Crystal & Space group & System & Method & Result & observed \\
\hline
InLa7 & Fm-3m, cubic & +1.5% uniaxial deformation along [110] & MS0 & density of states within about 0.2 eV of the Fermi level 1.253 states/eV per atom; energy relative to the unstrained cell 0.631 meV/atom; uniaxial stress, positive in tension 0.506 GPa & - \\
Ba3Ga2Sr & Pmc2_1, orthorhombic & - & r²SCAN & electrons per atom (filled shells, Ba 5p) 6.0; band centre from the Fermi level (filled shells, Ba 5p) -14.07 eV; electrons per atom (filled shells, Ga 4s) 1.7; band centre from the Fermi level (filled shells, Ga 4s) -5.35 eV; electrons per atom (filled shells, Ga 4p) 3.3; band centre from the Fermi level (filled shells, Ga 4p) -0.71 eV & - \\
GaLaSe2 & Pm, monoclinic & at T = 600 K & r²SCAN+rVV10 & lattice thermal conductivity (a) 1.7 W/(m K); lattice thermal conductivity (b) 1.7 W/(m K); lattice thermal conductivity (c) 1.9 W/(m K) & - \\
K2HfTeO6 & Fm-3m & -1.2% uniaxial strain along [001] & HSE & calculated smallest direct gap 4.466 eV & - \\
MnPdNi4 & P-1 & - & HSE & calculated band gap 0.00 eV & - \\
Lu2S3 & Pnma & +2% uniaxial strain along [001] & HSE & calculated band gap 1.58 eV & unstrained Lu2S3 (R-3c): band gap 3.2 eV \\
Al5Cu3 & Cmm2, orthorhombic & - & SOGGA & calculated band gap 0.00 eV & - \\
AuSr2Zn & P2_1/m, monoclinic & - & r²SCAN & formation energy -0.52 eV/atom & - \\
Al4Pt2Ru & R-3m, rhombohedral & - & r²SCAN & volume 15.1 Å³/atom & - \\
AgPt5Si(001) slab & P4/mmm, tetragonal & outermost layer PtAg, subsurface 2 Pt & r²SCAN & work function 4.99 eV & - \\
CrTa8 & I4/mmm, tetragonal & - & r²SCAN & nearest neighbours (Ta–Cr) 2.78 Å; nearest neighbours (Ta–Ta) 2.82 Å & - \\
BaH8La2 & Immm, orthorhombic & - & r²SCAN & nearest neighbours (H–H) 2.31 Å; nearest neighbours (La–H) 2.40 Å; nearest neighbours (Ba–H) 2.60 Å & - \\
Nb3V3Pt2 & R32 & - & r²SCAN & quadrupole coupling size (V) 1.99 MHz; highest NQR line (V) 0.425 MHz & - \\
Al2AsP(010) slab & Pmc2_1, orthorhombic & - & r²SCAN & surface energy 0.80 J/m2 & - \\
Nb2VZn & P4/mmm, tetragonal & - & PET-OMat-S (machine-learned potential) & lowest optical phonon at the zone centre (negative if imaginary) 125.2 cm⁻¹ & - \\
cation-ordered wurtzite N4WZn3 & - & electrons & r²SCAN + SOC & highest power factor over relaxation time (300 K) 17 ×10¹⁰ W/(m K² s); highest power factor over relaxation time (600 K) 32 ×10¹⁰ W/(m K² s); highest power factor over relaxation time (900 K) 37 ×10¹⁰ W/(m K² s) & - \\